Simulation summary

With r²SCAN, we obtain for ZrNiRhAl (space group F-43m) a formation energy of -0.79 eV atom⁻¹. Calculations on Ag2ZnSiS4 (space group P1) with r²SCAN yield a formation energy of -0.62 eV atom⁻¹. Calculations on La9In5S21 (space group R3) with r²SCAN yield a formation energy of -1.90 eV atom⁻¹. With r²SCAN, we obtain for Zr4PdHg (space group P4/mmm) a formation energy of -0.36 eV atom⁻¹. Measurements on AgIn5Te8 (P-42m) find a formation enthalpy of -507 kJ/mol (at 298 K, by electromotive force measurements). Calculations on AgIn5Te8 (space group P-42m) with r²SCAN+rVV10 yield a formation energy of -0.40 eV atom⁻¹. With r²SCAN+rVV10, we obtain for Y6Si2PTe3 (space group C2/m) a formation energy of -1.50 eV atom⁻¹. Calculations on CaAu2Zn9 (space group I4_1/amd) with r²SCAN yield a formation energy of -0.28 eV atom⁻¹. Calculations on Ti8C3P2N3 (space group P-3m1) with r²SCAN yield a formation energy of -1.39 eV atom⁻¹. Calculations on UMn5P3 (space group Pnma) with r²SCAN yield a formation energy of -0.70 eV atom⁻¹. Calculations on ZrZnPN (space group R-3m) with r²SCAN yield a formation energy of -1.10 eV atom⁻¹. Calculations on Ba3Si3ON5Cl (space group Cc) with r²SCAN yield a formation energy of -1.78 eV atom⁻¹. Calculations on InCmCl6 (space group C2) with r²SCAN+rVV10 yield a formation energy of -1.98 eV atom⁻¹. With PBEsol, we obtain for PtAs (space group P6_3/mmc) a formation energy of -0.26 eV atom⁻¹. With PBEsol, we obtain for Ge5SnSe4Te2 (space group Pmm2) a formation energy of -0.05 eV atom⁻¹. Calculations on Tl2MgF4 (space group I4/mmm) with PBEsol yield a formation energy of -2.48 eV atom⁻¹. Calculations on RbLiWO4 (space group I-4) with PBEsol yield a formation energy of -2.26 eV atom⁻¹. Calculations on PbHfS3 (space group Pnma) with r²SCAN yield a formation energy of -1.36 eV atom⁻¹. When CaNb2O6 (Pbcn) is measured, the formation enthalpy is -3.0807 eV/atom (298 K). With LDA, we obtain for CaNb2O6 (space group C2/m) (remark: doubtful: it includes the strain energy of another functional's geometry) a formation energy of -3.20 eV atom⁻¹. With PBEsol, we obtain for Ti3Se4Br2 (space group C2/m) a formation energy of -1.17 eV atom⁻¹. Calculations on NiAl3O6 (space group R3) with r²SCAN+U yield a formation energy of -2.74 eV atom⁻¹. When GeO2 (P42/mnm) is measured, the formation enthalpy is -580.1 kJ/mol, or -2.004 eV/atom (298.15 K). With r²SCAN, we obtain for tetragonal GeO2 a formation energy of -1.81 eV atom⁻¹. Calculations on Sr3AgZn3 (space group C2/m) with r²SCAN yield a formation energy of -0.22 eV atom⁻¹. Calculations on K2AgOBr (space group P4/mmm) with PBEsol yield a formation energy of -1.17 eV atom⁻¹. Measurements on Ta3N5 (Cmcm) find a formation enthalpy of -849.8 kJ/mol (powder, high-temperature oxide melt drop solution calorimetry). With optB88-vdW, we obtain for Ta3N5 (space group Cmcm) a formation energy of -1.24 eV atom⁻¹. Calculations on Ti3NbP5 (space group P3m1) with r²SCAN+rVV10 yield a formation energy of -1.11 eV atom⁻¹. Calculations on Hf2Al (space group P6_3/mmc) with r²SCAN yield a formation energy of -0.31 eV atom⁻¹. When ZnGeAs2 (I-42d) is measured, the formation enthalpy is -73.2 kJ/mol, or -0.19 eV/atom. Calculations on ZnGeAs2 (space group R3m) with r²SCAN yield a formation energy of -0.16 eV atom⁻¹. Calculations on Zn2SnSiP4 (space group I-4) with PBEsol yield a formation energy of -0.25 eV atom⁻¹. With r²SCAN+D3(BJ)+SOC, we obtain for W3Mo2Ge2Si8 (space group C2/m) a formation energy of -0.32 eV atom⁻¹. Calculations on Sr2Rh (space group Fm-3m) with r²SCAN yield a formation energy of -0.12 eV atom⁻¹. With r²SCAN, we obtain for Y4CoB14 (space group P4/mnc) a formation energy of -0.67 eV atom⁻¹. Calculations on LuScS2F2 (space group Imma) with r²SCAN yield a formation energy of -3.13 eV atom⁻¹.